DFT results

r2SCAN run on potassium strontium iridium germanide (KSrIr4Ge4) [P4/mmm], ISPIN = 1 finished: shear modulus = 53 GPa, Young's modulus = 122 GPa
r2SCAN run on B1 HfN finished: volume = 12 Å³ per atom; vs measured: volume 11.53 Å³/atom (diffraction)